Calculated properties

[DFT (r2SCAN)] trisodium hexafluorochromate (P21/c, No. 14): K0 = 55 GPa
[DFT-PBEsol] CsCl-type cobalt monosilicide, +2.25% shear deformation between [001] and [110]: DOS within ~0.2 eV of EF = 0.895 states/eV per atom, Fermi velocity averaged over the Fermi surface = 2.557 10⁵ m/s, spin polarisation of the electronic states near the Fermi level = -54.64 %, largest local magnetic moment (spin contribution) = 0.498 Bohr magnetons, strain energy per atom = 1.356 meV per atom, shearing stress = 1.764 GPa
[r²SCAN+U] tetragonal rutile vanadium(IV) oxide: K0 = 264 GPa [observed: VO2 (monoclinic M1, P21/c): bulk modulus = 194 GPa (single crystal, 300 K, single-crystal XRD equation of state)]
[hybrid DFT (HSE06)] Zn4KP3 (R-3m, No. 166), Zn on the K site: (1+/1−) defect level above the top of the valence band = 0.80 eV, (1+/1−) defect level below the bottom of the conduction band = 0.39 eV
[Meep, on r²SCAN] MoW2B3 (Cmcm, No. 63), gap: HSE06, wavelength: 248, period: 100, width: 30, height: 150: polarization extinction ratio (PER) of the wire grid at 248 nm = 40.5 dB, wire-grid polarizer transmittance at 248 nm = 40 %
[WC] Mg3Cu3In (R-3m) (remark: doubtful): DOS within ~0.2 eV of EF = 0.331 states/eV per atom
[DFT (r2SCAN)] CmTeF (P4/nmm): electron effective mass = 0.54 m0
[r²SCAN+U] Ti2YO5 (Pmn21, No. 31): net spin moment = 0.00 μB/atom
[HSE06 with spin–orbit coupling] La2Si4CN6 (Pnma, No. 62), conduction electrons: maximum S²σ/τ at 300 K = 6.5 ×10¹⁰ W/(m K² s), maximum S²σ/τ at 600 K = 16 ×10¹⁰ W/(m K² s), maximum S²σ/τ at 900 K = 23 ×10¹⁰ W/(m K² s)
[DFT (r2SCAN)] B2 rhodium aluminide, for T = 600 K: third-order anharmonic force in classically sampled thermal configurations as a percent of the harmonic force = 19, percent 4-phonon contribution to τ⁻¹ of heat-carrying phonons = 10, percentage of κ_lat carried by phonon coherences = 1
[DFT (r2SCAN)] CoIr2Sc (P4/mmm, No. 123): DOS within ~0.2 eV of EF = 0.915 states/eV per atom, Fermi velocity averaged over the Fermi surface = 4.034 10⁵ m/s, spin polarisation of the electronic states near the Fermi level = -12.28 %, largest local magnetic moment (spin contribution) = 2.018 Bohr magnetons
[HSE06 with spin-orbit coupling where it matters, over all directions] 2H-carborundum: electron effective mass = 0.34 m0 [observed: SiC (α, P63mc): electron mass = 0.6 m_e (averaged effective mass)]
[r²SCAN+U] langasite Ba3Co3TeO14P2 (remark: without LO-TO splitting): highest-frequency Γ mode without LO–TO splitting = 1063 cm-1
[vdW-DF2] Nb (Im-3m), +1.5% uniaxial strain along [001], other dimensions held: basal-plane ρλ = 4.146 10⁻¹⁶ Ω m², out-of-plane (c-axis) ρλ product = 4.210 10⁻¹⁶ Ω m², strain energy per atom = 2.514 meV per atom, σ (uniaxial, tension positive) = 3.128 GPa
[DFT (r2SCAN)] AlScGe (P4/nmm, No. 129), (100) face, d_slab = 15.4 Å: mean nearest-neighbor separation = 2.684 angstrom, film thickness (nucleus to nucleus) = 13.95 angstrom, separation of the closest pair of atoms = 2.563 angstrom
[r²SCAN+rVV10] MoSi2(001)/CoSi2(111) stack: separation work = 3.21 J/m2, shortest distance across the interface = 2.30 angstrom, work function difference (MoSi2 minus CoSi2) = -0.61 eV